r2SCAN run on rhombohedral Ru₃Ti₂As₂ (R3m) (remark: signs depend on the cell's orientation) finished: piezoelectric stress coefficient (e15) = 0.30 C/m², piezoelectric stress coefficient (e22) = 0.49 C/m², piezoelectric stress coefficient (e31) = -0.29 C/m², piezoelectric stress coefficient (e33) = 0.17 C/m²
HSE06 run on monoclinic AlSrF₅ (P2₁/c) finished: calculated band gap = 9.82 eV
r2SCAN+U run on triclinic Co₂As₂O₅ (P1̄) finished: elastic constant (C24) = -9.3 GPa, elastic constant (C25) = 0.3 GPa, elastic constant (C26) = -0.1 GPa, elastic constant (C34) = -14.5 GPa, elastic constant (C35) = -6.0 GPa, elastic constant (C36) = -0.4 GPa
vdW-DF2 run on Li2HgSiSe4 (I-42m) finished: elastic constant C13 = 24.36 GPa, elastic constant C33 = 37.92 GPa, elastic constant C44 = 18.28 GPa, Poisson's ratio (Hill average) = 0.299, longitudinal speed of sound in a polycrystal = 3.376 km/s, transverse speed of sound in a polycrystal = 1.809 km/s
r2SCAN+rVV10 run on rhombohedral Bi₄SnLa₈Te₃ (R3̄m), 119Sn Mössbauer resonance finished: isomer shift against CaSnO3 or SnO2 (Sn) = 1.97 mm/s, quadrupole splitting (Sn) = 0.11 mm/s, field gradient Vzz (Sn) = -1.37 ×10²¹ V/m², field gradient's asymmetry (Sn) = 0.00
r2SCAN+rVV10 run on Ba₄GeAs₂P₂ (P4̄3n), random mixed crystal finished: energy of formation = -1.18 eV per atom
MACE-MPA-0 (machine-learned potential) run on monoclinic LaAcBa₂O₄I₂ (Cm) finished: shear modulus (Hill average) = 15.26 GPa, Young's modulus (Hill average) = 39.26 GPa, highest zone-centre vibration of the computed cell = 500.1 cm⁻¹, energy relative to the Amm2 order with 53% unlike pairs = 2.263 meV/atom, Poisson's ratio (Hill average) = 0.286, longitudinal speed of sound in a polycrystal = 2.980 km/s
r2SCAN run on tetragonal Al₄ZnCu₅ (P4/mmm) finished: plasma frequency = 6.22 eV, rms Fermi velocity = 9.12 ×10⁵ m/s, resistivity times mean free path = 13.3 ×10⁻¹⁶ Ω m², lowest plasma frequency = 6.19 eV, highest plasma frequency = 6.24 eV, resistivity times mean free path along best axis = 12.9 ×10⁻¹⁶ Ω m²
r2SCAN+rVV10 run on fluorite-type NiSi₂ (110)/tetragonal CuBSe₂ (101) (remark: this method failed a lab check: work of separation) finished: work of separation = 1.23 J/m²
AM05 run on tetragonal AlCa₂LiO₄ (I4̄2m) finished: mean electron mass = 0.46 electron masses
r2SCAN with HSE06 band edges run on monoclinic Y₇LaO₁₂ (C2/c), Zr at the Y position, on the 4b lattice site at 0, 0.5, 0 (remark: further charges may be stable) finished: unpaired electrons (charge +1) = 0.00, unpaired electrons (charge 0) = 1
LDA run on cubic CSe₂ (Pa3̄), at p = 1 GPa finished: calculated band gap = 1.78 eV
r2SCAN+rVV10 run on hexagonal Pr (0001)/2H-AgAlO₂ (112̄0) finished: shortest distance across = 2.28 Å, interface dipole = -0.36 eV
r2SCAN and r2SCAN+rVV10 run on In2SeS (P3m1) (remark: signs depend on the cell's orientation) finished: electrons' part of the Pockels coefficient (r33) = -12.9 pm/V, electrons' part of the Pockels coefficient (r51) = 1.99 pm/V, electrons' part of the Pockels coefficient (r22) = 2.62 pm/V, electrons' part of the Pockels coefficient (r13) = 1.62 pm/V
r2SCAN run on monoclinic AlGa₂Zn₈ (C2/m) finished: electrons per atom (filled shells, Zn 3d) = 10, band centre from the Fermi level (filled shells, Zn 3d) = -7.91 eV, electrons per atom (filled shells, Ga 4s) = 1.6, band centre from the Fermi level (filled shells, Ga 4s) = -6.34 eV, electrons per atom (filled shells, Ga 4p) = 3.0, band centre from the Fermi level (filled shells, Ga 4p) = -3.71 eV
r2SCAN run on tetragonal MoTa₆ (I4/mmm) finished: interband ε2 (3 eV) = 17, interband ε2 (5 eV) = 16
PBE0 run on β-Ga2O3 (C2/m), Fe on Ga's site next to interstitial Li finished: transition level above valence band (+2/+1) = 0.69 eV, transition level above valence band (+1/0) = 3.49 eV
r2SCAN run on La2CoRh (Amm2) finished: mean Bader basin volume (La) = 24.2 Å³, mean Bader basin volume (Co) = 21.9 Å³, mean Bader basin volume (Rh) = 26.2 Å³
r2SCAN with spin–orbit coupling run on hexagonal CuBaSb (P6₃/mmc), hole carriers (remark: The undoped crystal's own electrons and holes change the coefficient by 10 μV/K or more up to 10²⁰ per cm³ at 300 K, up to 10²⁰ at 600 K and up to 10²⁰ at 900 K, and the second set's often at heavier doping and lower temperature too. Those values, of which some even have their sign reversed, hang on the overlap, and on giving electrons and holes the same relaxation time. r2SCAN can close a real gap. HSE06 gives these bands no gap) finished: Seebeck coefficient at 300 K (doping 1e+18 per cm³) = -16 μV/K, Seebeck coefficient at 300 K (doping 1e+19 per cm³) = -12 μV/K, Seebeck coefficient at 300 K (doping 1e+20 per cm³) = 29 μV/K, Seebeck coefficient at 300 K (doping 1e+21 per cm³) = 15 μV/K
HSE06 run on B1 TlCl finished: electronic permittivity = 4.04, refractive index = 2.01, birefringence = 0.000, reflectance below the gap = 0.113, electronic polarisability = 7.74 Å³ per formula unit [experimental value: TlCl (Pm-3m): electronic permittivity = 5.1 (table mostly at 300 K), refractive index = 2.247 (at 589 nm)]
r2SCAN run on hexagonal Cm₃CoAl₃Ge₂ (P6̄2m) finished: reflectance (450 nm) = 52 %, reflectance (550 nm) = 52 %, reflectance (633 nm) = 54 %, reflectance (650 nm) = 54 %
SevenNet-l3i5 (machine-learned potential) run on monoclinic GaIn₂Na₃O₆ (C2/m) finished: energy of formation = -1.62 eV per atom
r2SCAN+rVV10 run on NdBr3 (Cmcm), at 300 K finished: median speed (heat carriers along the worst direction) = 1.1 km/s, median lifetime (heat carriers along the worst direction) = 27 ps
r2SCAN+rVV10 run on non-crystalline Zr₀.₅₃La₀.₂₃Hf₀.₁₂Ti₀.₁₂O₁.₈₈₅ (remark: a learned potential made the glass) finished: mean Born charge (Hf) = 4.98 e, mean Born charge (La) = 4.32 e, mean Born charge (O) = -2.59 e, mean Born charge (Ti) = 4.63 e, mean Born charge (Zr) = 5.10 e
r2SCAN+rVV10 run on GdCl3 (Cmcm) finished: Curie Weiss temperature = 0.92 K [experimental value: GdCl3 (P63/m): Curie-Weiss temperature = 2.6 K]
LDA run on tetragonal InFe₆Sb (P4/mmm) finished: volume = 12.6 Å³ per atom
LAK run on tetragonal Bi₂CuAgO₂Se₂ (P4̄m2) finished: mean electron mass = 0.22 electron masses
PBEsol run on Na2AuCoO4 (Cm), +0.75% biaxial strain in the (100) plane (remark: doubtful: it relaxed to a cell whose proportions differ from the given one's by over 8%) finished: volume = 14.2 Å³ per atom
r2SCAN+U run on tetragonal IrMnBiO₆ (P4₂nm), evaluated at temperature T = 600 K finished: frequency below which heat is carried (50%) = 65 cm-1, frequency below which heat is carried (90%) = 251 cm-1
r2SCAN run on LaAgGa3 (I-4m2) finished: energy of formation = -0.57 eV per atom
r2SCAN run on Sr₂Mg₀.₂₅Ca₀.₇₅WO₆ (I4/m), random mixed crystal (remark: The cell didn't keep the structure that is given, since the atoms of one kind of site moved 0.35 Å together, so its values are those of a distorted form) finished: mixing energy = 2.1 meV/atom, interaction parameter = 0.114 eV per shared site, density = 6.04 g/cm³, volume above Vegard's law = 0.4 %
HSE06+D3 run on scheelite WSrO₄ (I4₁/a) finished: volume = 14.3 Å³ per atom